Simulation summary

- rock-salt strontium selenide [Fm-3m], at 8 GPa: GGA-PBE average volume per atom 27.1 Å³/atom [lab value: SrSe (Fm-3m) at ambient pressure: volume = 30.23 Å³/atom (diffraction)]
- zinc-blende ZnTe: GGA-PBEsol average volume per atom 27.9 Å³/atom [lab value: volume = 28.22 Å³/atom (diffraction)]